formula & symmetry & system & theory & V/N [A^3/atom] & observed \\
\hline
Al4NP2As & P-4m2 & - & PBEsol & 18 & - \\
Fe3KCl8 & C2/m & - & r2SCAN+U+rVV10 & 26 & - \\
Ge2Bi2S5 & P-3m1 & (0001) biaxial strain, ε = +2.4% & r2SCAN+rVV10 & 24 & - \\
TiCoPdAl & F-43m & - & r²SCAN & 14 & - \\
SnGe3S8 & C2/m & - & r2SCAN+D3(BJ) & 21 & - \\
Cu2Hf & P6/mmm & (0001) biaxial strain, ε = +2.25% & PBEsol & 15 & - \\
fluorine (F) & I4/m & under an applied pressure of 8 GPa & r2SCAN+D3(BJ) & 11 & - \\
MnSb2O6 & P-31m & - & HSE06 & 12 & volume 12.16 Å³/atom (298 K, diffraction) \\
TaScSr2O6 & P4/mmm & - & HSE06 & 13 & - \\
Co2IrPt2 & I4/mmm & - & r²SCAN & 13 & - \\
ZnSb & P-1 & - & r2SCAN+rVV10 & 26 & ZnSb (Pbca): volume 24.41 Å³/atom (diffraction) \\
AgCs2Br3 & Pnma & - & r2SCAN+rVV10 & 38 & - \\
AgLi2PS4 & I-42m & - & PBEsol & 19 & - \\
Cu4La2Ge3Si & P-4m2 & - & r²SCAN & 18 & - \\
K3TeF & Pm-3m & - & r2SCAN+rVV10 & 28 & - \\
Hf3ON & R3c & - & r²SCAN & 14 & - \\
InScN2 & R3m & (0001) biaxial strain, ε = -1% & r²SCAN & 15 & - \\
Ir3CoNa4S8 & R-3m & - & r²SCAN & 17 & - \\
Hf2FeLiO6 & R3 & - & PBEsol & 11 & - \\
Ga2In9Sr3 & Immm & - & r²SCAN & 27 & - \\
Nb3TaC2N2 & P3m1 & - & HSE06 & 11 & - \\
Mg2Cd3SeTe4 & I-4m2 & under an applied pressure of 2 GPa & r²SCAN & 32 & - \\
Zr(Se2O5)(SeO4) & Cc & - & r²SCAN & 16 & - \\
InRbCs2As2 & Ibam & - & r2SCAN+rVV10 & 38 & - \\
CdYNa2F8 & Pmmm & - & r²SCAN & 13 & - \\
NbZrSe2Te2 & P2/m & - & LDA & 24 & - \\
BaPdI4O12 & P1 & - & r²SCAN & 17 & volume 16.60 Å³/atom (293 K, diffraction) \\
Co21W2B6 & Fm-3m & - & r²SCAN & 10 & volume 9.97 Å³/atom (diffraction) \\
BaCd2PtSi & I4mm & - & HSE06 & 24 & - \\
NiPt2Fe & P4/mmm & (001) biaxial strain, ε = -0.75% & r²SCAN & 13 & - \\
AlNi2Ta & Fm-3m & - & BEEF-vdW & 13 & - \\
V2Mn3Ca2Ba7O20 & R-3m & - & r2SCAN+U & 15 & - \\